HSE06 hybrid DFT predicts that a randomly substituted solid solution of Lu2Ru1.25Sn0.75O7 (space group Fd-3m, cubic) has a computed energy band gap of 1.98 eV.

r2SCAN meta-GGA gives orthorhombic Sn2Pd8B (space group Immm, orthorhombic) a computed energy band gap of 0.00 eV.

HSE06 hybrid DFT predicts that orthorhombic Hg2AgTlF8 (space group Pmmm, orthorhombic) has a computed energy band gap of 0.28 eV.

HSE06 hybrid DFT gives SrGaPO (space group P63mc) a computed energy band gap of 2.81 eV.

HSE06 hybrid DFT predicts that cubic Bi3LuSr3 (space group P213, cubic) has a computed energy band gap of 0.96 eV.

HSE06+D3(BJ) predicts that monoclinic C18H16S2 (space group P21/c, monoclinic) (at 3 GPa) (remark: doubtful: the cell isn't fully relaxed) has a computed energy band gap of 3.22 eV.

SCAN predicts that hexagonal RuTaGe (space group P-6m2, hexagonal) has a computed energy band gap of 0.00 eV.

rSCAN gives hexagonal CuBa2LiSb2 (space group P-6m2, hexagonal) a computed energy band gap of 0.51 eV.

rMS-RPBEl gives monoclinic La3B2C2N2 (space group C2/m, monoclinic) (+0.5% biaxial strain in the (100) plane) a computed energy band gap of 0.00 eV.

HSE06 hybrid DFT predicts that monoclinic NpRh2Li3S6 (space group C2/m, monoclinic) has a computed energy band gap of 1.19 eV.

HSE06 hybrid DFT predicts that tetragonal Al4Ru5Nb (space group P4/mmm, tetragonal) (at 5 GPa) has a computed energy band gap of 0.00 eV.

HSE06 hybrid DFT predicts that cubic AgFrH2 (space group Fd-3m, cubic) has a computed energy band gap of 3.37 eV.

HISS gives the (010) surface of Pd4Ni2Ge2Si (space group Amm2) (10.9 Å film) a computed energy band gap of 0.00 eV.

an optimally tuned hybrid gives BeS (space group P63/mmc) a computed energy band gap of 2.46 eV. In experiments on BeS (F-43m), the band gap is 5.5 eV.

GW (G0W0 from r²SCAN) predicts that tetragonal GeO2 (start: r²SCAN) has a computed energy band gap of 4.61 eV. Experimentally, it has a band gap of 4.68 eV (rutile, 10 K, optical absorption).

B3LYP predicts that alpha-AgGaO2 (space group R-3m) has a computed energy band gap of 2.29 eV. Measurements on it find an optical gap of 2.38 eV (optical onset).

r2SCAN meta-GGA predicts that tetragonal OsV8 (space group I4/mmm, tetragonal) has a computed energy band gap of 0.00 eV.

HSE06 hybrid DFT predicts that Pa2Sn4O9 (space group C2/m) has a computed energy band gap of 1.78 eV.

HSE06+D3 gives baddeleyite-type TiO2 a computed energy band gap of 3.85 eV. In experiments on TiO2 (TiO2(B)), the band gap is 3.0 eV (n-type).

TASK predicts that orthorhombic GeH3Cl (space group Cmc21, orthorhombic) (at 3 GPa) has a computed energy band gap of 6.33 eV.

HSE06 hybrid DFT predicts that monoclinic Al2Ag5F12 (space group C2/m, monoclinic) has a computed energy band gap of 2.02 eV.

M06-SX predicts that monoclinic Mo2W2Te5Se3 (space group Pm, monoclinic) has a computed energy band gap of 1.28 eV.

HSE06 hybrid DFT predicts that tetragonal ZrGeO4 (space group I41/amd, tetragonal) has a computed energy band gap of 6.31 eV.

HSE06 hybrid DFT predicts that tetragonal CoSrN (space group P42/mmc, tetragonal) has a computed energy band gap of 0.62 eV.

HSE06 hybrid DFT gives rhombohedral VIn3O6 (space group R-3, rhombohedral) a computed energy band gap of 1.73 eV.

HSE06 hybrid DFT predicts that monoclinic Ag2BaSiTe2Se2 (space group C2, monoclinic) has a computed energy band gap of 0.77 eV.

SOGGA gives rhombohedral RhAgS2 (space group R-3m, rhombohedral) a computed energy band gap of 0.59 eV.

HSE06 hybrid DFT gives rhombohedral HgCdPb2S3Se (space group R3m, rhombohedral) (1 + 1 superlattice) a computed energy band gap of 0.92 eV.

HSE06 hybrid DFT predicts that PdSe2 (space group Pa-3) (at 8 GPa) has a computed energy band gap of 0.00 eV. As measured, PdSe2 (layered pentagonal, Pbca) at ambient pressure has a band gap of 0.5 eV (optical transmission and reflection).

RS-DDH gives triclinic C4H10N4Se2 (space group P-1, triclinic) (at 4 GPa) a computed energy band gap of 4.65 eV.

HSE06 hybrid DFT predicts that CaLa2Se4 (space group Fd-3m) has a computed energy band gap of 3.05 eV.

DD-RSH-CAM with spin-orbit coupling gives monoclinic Ga2Sr3As4 (space group C2/c, monoclinic) a computed energy band gap of 1.44 eV.